sodium silanide (space group R3m) by r²SCAN => magnetization M 0.00 Bohr magnetons per atom
Mo2FeO7 (space group P-1) by r2SCAN+U => calculated Eg^dir 1.53 eV
Nb2ScBiO8 (space group C2) by r²SCAN => calculated density 6.50 g cm⁻³, atomization energy per atom 6.27 eV per atom
wolframite-type zinc tungstate by r2SCAN+rVV10 (remark: without LO-TO splitting) => highest-frequency Γ mode without LO–TO splitting 906 cm⁻¹; vs measured: highest zone-centre phonon = 908 cm⁻¹ (wolframite, monoclinic, powder, 300 K, Raman scattering)
Cd2CaP2 (space group P-3m1), +1.2% biaxial strain in the (0001) plane by PBEsol => energy relative to the unstrained structure 2.505 meV/atom, mean in-plane stress σ∥ (positive = tensile) 1.689 GPa
Li2MnO2 (space group P-3m1) by r²SCAN => calculated density 3.69 g cm⁻³, E_compound − E_competing phases 39 meV/atom, atomization energy per atom 4.34 eV per atom
Ba3H4I2 (space group P3m1) by HSE06 => calculated bandgap energy 3.14 eV
Pb2MgS3 (space group P-3m1) by PBEsol => atomic volume 22.9 Å³/atom
Ti4CN3 (space group P4/mmm) by PBEsol => a-axis lattice constant 2.987 Å, c 8.458 Å, calculated density 5.402 g cm⁻³, average nearest-neighbor distance 2.103 Å
Pd2NbTa2 (space group I4/mmm) by r2SCAN, from the Fermi surface => mean plasma energy ħω_p 5.06 eV
Bi3TeS2 (space group P-3m1) by r2SCAN+rVV10 => formation energy per atom -0.29 eV per atom
scandium sesquisulfide (space group Immm) by r²SCAN => magnetization M 0.00 Bohr magnetons per atom
zinc-blende SiGe, +0.5% biaxial strain in the (001) plane by PBEsol => directionally averaged hole effective mass (harmonic mean) 0.141 m0, GH 57.01 GPa, Young's modulus E in the Hill approximation 137.8 GPa, energy relative to the unstrained structure 0.482 meV/atom, mean in-plane stress σ∥ (positive = tensile) 0.774 GPa
TiZrMo2N4 (space group P4mm) by PBEsol => lowest zone-centre optic mode frequency (negative when imaginary) -133.3 cm⁻¹
Si3H4N2Cl6 (space group P1) by r2SCAN+D4 => formation energy per atom -1.01 eV per atom
β-tin (space group I41/amd), at 1.5 GPa by PBEsol => atomic volume 26.2 Å³/atom; vs measured: Sn (I41/amd) at ambient pressure: volume = 27.06 Å³/atom (298 K, diffraction)